1. L12 titanium trialuminide (TiAl3) in Pm-3m, cubic: PET-OMAD-S (machine-learned potential) mean linear thermal expansion coefficient at 300 K 10.58 10⁻⁶/K, mean Grüneisen parameter at 300 K 1.296, heat capacity at constant pressure at 300 K 89.84 J/(mol K), entropy at 298.15 K 95.20 J/(mol K); vs measured: TiAl3 (I4/mmm): linear thermal expansion coefficient 14 10⁻⁶/K; TiAl3 (γ, I4/mmm): standard entropy 94.6 J/(mol K) (298 K); TiAl3 (I4/mmm): heat capacity 98.38 J/(mol K) (298 K)
2. galena (PbS) in Fm-3m: PBEsol mean linear thermal expansion coefficient at 300 K 20.00 10⁻⁶/K, mean Grüneisen parameter at 300 K 2.308, heat capacity at constant pressure at 300 K 50.34 J/(mol K), entropy at 298.15 K 89.64 J/(mol K); vs measured: linear thermal expansion coefficient 19 10⁻⁶/K (cubic, single crystal), Grüneisen parameter 2 (NaCl type), heat capacity 47.8 J/(mol K) (NaCl type, 300 K), standard entropy 91.2 J/(mol K) (298.15 K, evaluated compilation)
3. Rb2BrCl in P4/mmm, tetragonal: PBEsol mean linear thermal expansion coefficient at 300 K 39.80 10⁻⁶/K, mean Grüneisen parameter at 300 K 1.666, heat capacity at constant pressure at 300 K 104.36 J/(mol K), entropy at 298.15 K 205.24 J/(mol K)
4. beta-cesium chloride (CsCl): PBEsol mean linear thermal expansion coefficient at 300 K 36.31 10⁻⁶/K, mean Grüneisen parameter at 300 K 1.625, heat capacity at constant pressure at 300 K 51.82 J/(mol K), entropy at 298.15 K 104.64 J/(mol K); vs measured: CsCl (Pm-3m): linear thermal expansion coefficient 53 10⁻⁶/K, Grüneisen parameter 1.97 (at normal volume (V/V0 = 1)); CsCl (cubic, Pm-3m): standard entropy 101.2 J/(mol K) (298 K); CsCl (sII): heat capacity 52.5 J/(mol K) (298.15 K)
5. Mg2TiSiO6 in R3: PET-OMAD-S (machine-learned potential) mean linear thermal expansion coefficient at 300 K 7.289 10⁻⁶/K, mean Grüneisen parameter at 300 K 1.270, heat capacity at constant pressure at 300 K 176.1 J/(mol K), entropy at 298.15 K 133.4 J/(mol K)
6. rock-salt lithium fluoride (LiF), under 5 GPa: PBE mean linear thermal expansion coefficient at 300 K 25.51 10⁻⁶/K, mean Grüneisen parameter at 300 K 1.598, heat capacity at constant pressure at 300 K 41.20 J/(mol K), entropy at 298.15 K 33.56 J/(mol K); vs measured: LiF (Fm-3m) at ambient pressure: Grüneisen parameter 1.66, heat capacity 40.2 J/(mol K) (300 K), standard entropy 35.66 J/(mol K) (single crystal, 298.15 K, low-temperature calorimetry); LiF (cubic, Fm-3m) at ambient pressure: linear thermal expansion coefficient 34.4 10⁻⁶/K
7. zinc-blende GaAs in F-43m: PBEsol mean linear thermal expansion coefficient at 300 K 6.129 10⁻⁶/K, mean Grüneisen parameter at 300 K 0.752, heat capacity at constant pressure at 300 K 46.70 J/(mol K), entropy at 298.15 K 66.02 J/(mol K); vs measured: linear thermal expansion coefficient 5.7 10⁻⁶/K (rounded guide value), Grüneisen parameter 0.72 (298 K), heat capacity 50.6 J/(mol K) (zincblende, 300 K), standard entropy 64.2 J/(mol K) (298 K)
8. rhodium metal (Rh) in Fm-3m, cubic: PBEsol mean linear thermal expansion coefficient at 300 K 7.712 10⁻⁶/K, mean Grüneisen parameter at 300 K 2.294, heat capacity at constant pressure at 300 K 24.69 J/(mol K), entropy at 298.15 K 30.71 J/(mol K); vs measured: linear thermal expansion coefficient 8.4 10⁻⁶/K (fcc, 298 K), Grüneisen parameter 2.26 (at normal volume (V/V0 = 1)), heat capacity 25.4 J/(mol K) (283 to 373 K, mean over the range), standard entropy 31.5 J/(mol K) (298.15 K, evaluated compilation)
9. Sc4SeS3 in Pm-3m, cubic: PET-OMAD-S (machine-learned potential) mean linear thermal expansion coefficient at 300 K 11.05 10⁻⁶/K, mean Grüneisen parameter at 300 K 1.627, heat capacity at constant pressure at 300 K 183.52 J/(mol K), entropy at 298.15 K 214.32 J/(mol K)
10. rock-salt CaO in Fm-3m, at 4 GPa: PBEsol mean linear thermal expansion coefficient at 300 K 9.837 10⁻⁶/K, mean Grüneisen parameter at 300 K 1.496, heat capacity at constant pressure at 300 K 42.06 J/(mol K), entropy at 298.15 K 38.20 J/(mol K); vs measured: CaO (Fm-3m) at ambient pressure: linear thermal expansion coefficient 13 10⁻⁶/K (ceramic, 293 to 1273 K), Grüneisen parameter 1.35 (300 K), heat capacity 42 J/(mol K) (single crystal, 298 K); CaO (cubic, Fm-3m) at ambient pressure: standard entropy 38.1 J/(mol K) (298 K)
11. B2 rhodium aluminide (RhAl): PBEsol mean linear thermal expansion coefficient at 300 K 8.592 10⁻⁶/K, mean Grüneisen parameter at 300 K 1.943, heat capacity at constant pressure at 300 K 45.42 J/(mol K), entropy at 298.15 K 50.10 J/(mol K)
12. B1 thallium(I) chloride (TlCl): PBEsol (remark: doubtful) mean linear thermal expansion coefficient at 300 K 35.93 10⁻⁶/K, mean Grüneisen parameter at 300 K 1.969, heat capacity at constant pressure at 300 K 52.40 J/(mol K); vs measured: TlCl (Pm-3m): linear thermal expansion coefficient 53 10⁻⁶/K (293 to 333 K), Grüneisen parameter 2.46, heat capacity 50.9 J/(mol K) (298 K)
13. HfNb3C4 in Pm-3m, cubic: PBEsol mean linear thermal expansion coefficient at 300 K 5.412 10⁻⁶/K, mean Grüneisen parameter at 300 K 1.818, heat capacity at constant pressure at 300 K 149.52 J/(mol K), entropy at 298.15 K 139.36 J/(mol K)
14. HfTiNi2Sn2 in P-4m2, tetragonal: PBEsol mean linear thermal expansion coefficient at 300 K 8.256 10⁻⁶/K, mean Grüneisen parameter at 300 K 1.565, heat capacity at constant pressure at 300 K 141.54 J/(mol K), entropy at 298.15 K 186.12 J/(mol K)
15. rock-salt sodium fluoride (NaF): PBEsol mean linear thermal expansion coefficient at 300 K 31.66 10⁻⁶/K, mean Grüneisen parameter at 300 K 1.562, heat capacity at constant pressure at 300 K 47.18 J/(mol K), entropy at 298.15 K 51.20 J/(mol K); vs measured: linear thermal expansion coefficient 34.2 10⁻⁶/K (NaCl structure, 300 K, X-ray diffraction), Grüneisen parameter 1.51 (298 K), heat capacity 47.19 J/(mol K) (cubic, single crystal), standard entropy 51.2 J/(mol K) (cubic, 298 K)
16. D022 tantalum trialuminide (TaAl3): PBEsol mean linear thermal expansion coefficient at 300 K 8.786 10⁻⁶/K, mean Grüneisen parameter at 300 K 1.564, heat capacity at constant pressure at 300 K 89.28 J/(mol K), entropy at 298.15 K 96.12 J/(mol K); vs measured: linear thermal expansion coefficient 11.7 10⁻⁶/K